Compound & Space group & System & Method & Remark & Result & expt. \\
\hline
SnBi2Te4 & R-3m & - & vdW-DF3-opt2 & - & V/N 33.7 Å³ per atom & - \\
(101) GaNiZr4 surface & P4/mcc & 6.1-Å-thick slab & DFT-LDA & doubtful: it includes the strain energy of another functional's geometry & E_surf 1.96 J/m^2 & - \\
TiZr3N & C2/m & - & r²SCAN & - & Zr 4d PDOS at EF (states/eV/Zr atom) 0.75; Ti 3d PDOS at EF (states/eV/Ti atom) 0.80; N 2p PDOS at EF (states/eV/N atom) 0.059 & - \\
ZnAu3La2 & Fmmm & - & r²SCAN & - & La 5d PDOS at EF (states/eV/La atom) 1.13; La 4f PDOS at EF (states/eV/La atom) 0.15; Au 5d PDOS at EF (states/eV/Au atom) 0.051; Zn 3d PDOS at EF (states/eV/Zn atom) 0.006 & - \\
La2Mg4CoIr & Amm2 & - & r²SCAN & - & average atomic basin volume of lanthanum from Bader analysis 26.6 Å^3; average atomic basin volume of magnesium from Bader analysis 12.2 Å^3; average atomic basin volume of cobalt from Bader analysis 38.6 Å^3; average atomic basin volume of iridium from Bader analysis 44.0 Å^3 & - \\
Ti2Ir3Al & C2/m & (11-2) surface & r²SCAN & - & E_surf 1.93 J/m^2 & - \\
sodium ditellurite & C2/c & Te interstitial, under the most favorable growth conditions for the defect & r2SCAN with HSE06 band edges & further charges may be stable & charge-state +2 formation energy (EF at the VB maximum) -0.41 eV; charge-state +1 formation energy (EF at the VB maximum) 1.60 eV; charge-state 0 formation energy (EF at the VB maximum) 3.21 eV; charge-state -1 formation energy (EF at the VB maximum) 6.44 eV & - \\
Eu2F5 & C2/c & - & r²SCAN & - & heat of formation -4.19 eV/atom & - \\
PuCe2Cs3Se6 & C2/m & - & r2SCAN+rVV10 shifted to the HSE06 gap & - & refractive index at 589 nm approximately along c* 2.08; refractive index at 589 nm for light polarized at 3° to a 2.19; index of refraction for b-polarized light (589 nm) 2.21 & - \\
BeCd3S4 & P-43m & N dopant on a S site & r2SCAN with HSE06 band edges & further charges may be stable & charge-state transition level (+2/+3) referenced to the VBM 0.38 eV; charge-state transition level (+2/+3) under the CBM 2.37 eV; charge-state transition level (0/+2) referenced to the VBM 0.56 eV; charge-state transition level (0/+2) under the CBM 2.20 eV; charge-state transition level (−1/0) referenced to the VBM 0.76 eV; charge-state transition level (−1/0) under the CBM 1.99 eV & - \\
ScBaO2F & P4/mmm & - & r²SCAN & - & static dielectric constant ε0 60.6 & - \\
InMg2B2 & P63/mmc & - & r²SCAN & - & shear modulus 56.7 GPa; E 141 GPa & - \\
Sr2ZnO3 & Pnma & interstitial O & r2SCAN with HSE06 band edges & further charges may be stable & charge-state transition level (0/+1) referenced to the VBM 0.65 eV; charge-state transition level (0/+1) under the CBM 3.64 eV; charge-state transition level (−2/0) referenced to the VBM 2.76 eV; charge-state transition level (−2/0) under the CBM 1.54 eV & - \\
U2ScK3O9 & P-3m1 & - & r²SCAN & - & E_above_hull 6 meV per atom; atomization energy per atom 5.97 eV/atom; density 5.85 g/cc; E_form (SOC) -3.130 eV/atom & - \\
R-Nb2O5 & C2/m & C on O's site, site 2a at 0 0 0 & DD-RSH-CAM & - & charge-state transition level (+3/+4) referenced to the VBM 3.49 eV; charge-state transition level (+3/+4) under the CBM 1.54 eV; charge-state transition level (−2/−1) referenced to the VBM 4.34 eV; charge-state transition level (−2/−1) under the CBM 0.69 eV & - \\
TiPaCrO6 & P-31c & - & HSE & - & largest magnitude of the magnetisation integrated over one Cr-centred atomic sphere 2.54 Bohr magnetons & - \\
BaLi2GeS4 & I-42m & P dopant on a S site & r²SCAN & - & room-temperature spectral width of the acceptor emission 0.39 eV & - \\
tetragonal Zr3GeO8(001)/cubic TiC(100) & - & - & r2SCAN+rVV10 & this method missed its lab check & optical dielectric constant of the film along the surface normal 4.55 & - \\
ScZr5P6 & C2/m & - & r²SCAN & - & ρλ figure of merit along the worst transport axis 16.5 ×10⁻¹⁶ Ω m² & - \\
Li7N2H & R-3m & - & r²SCAN & - & ΔE(VB1–VB2) 0.00 eV & - \\
Hf7SrO15 & P-1 & - & PBEsol ΔSCF, scaled to measurement & - & estimated E_abs (Ce³⁺, lowest 4f→5d) 3.13 eV & - \\
In4PBiSb2 & Amm2 & - & GGA-PBEsol & - & frequency of the lowest Γ-point optical mode (negative values denote imaginary frequencies) 16.42 cm^-1 & - \\
V2TiLiF15 & R3c & - & r2SCAN+U+rVV10 & - & bulk elastic modulus 25 GPa & - \\
Fe2MoO6 & C2 & - & r2SCAN+U & - & V/N 15.8 Å³ per atom & - \\
inverse spinel magnesium ferrite & Imma & - & rVV10 & - & bulk elastic modulus 154 GPa & MgFe2O4 (spinel, Fd-3m): bulk modulus 170.5 GPa (300 K, powder XRD equation of state) \\
AlInSr2S5 & Cmc21 & - & r²SCAN & - & n(In 5s) per atom summed over filled states 0.9; centroid of the occupied In 5s PDOS (E_VBM = 0) -5.58 eV; n(In 5p) per atom summed over filled states 1.6; n(Al 3p) per atom summed over filled states 1.6; n(S 3p) per atom summed over filled states 5.0; centroid of the occupied S 3p PDOS (E_VBM = 0) -1.62 eV & - \\
Pu2MgBr6 & C2/m & - & r2SCAN+rVV10 shifted to the HSE06 gap & - & index of refraction for b-polarized light (589 nm) 1.17; refractive index n for 589 nm light polarised at 48° to the c axis 1.64; refractive index at 589 nm for light polarized at 31° to a 2.02 & - \\
IrPr2NaO6 & P21/c & - & HSE & 4f levels left out & theoretical Eg^dir 1.59 eV & - \\
PuKRbCl6 & P-31c & - & r2SCAN+rVV10 & - & net magnetization 0.44 μ_B/atom & - \\
CeLiO2 & P21/c & - & r2SCAN+U & - & net magnetization 0.25 μ_B/atom & - \\
Al3CuRu2 & P4/mmm & - & r²SCAN & - & ρλ along the c-axis 23.01 10⁻¹⁶ Ω m² & - \\
ammonium chloride & P-43m & - & rVV10 & - & c33 49.4 GPa; c44 14.8 GPa; c66 14.8 GPa & - \\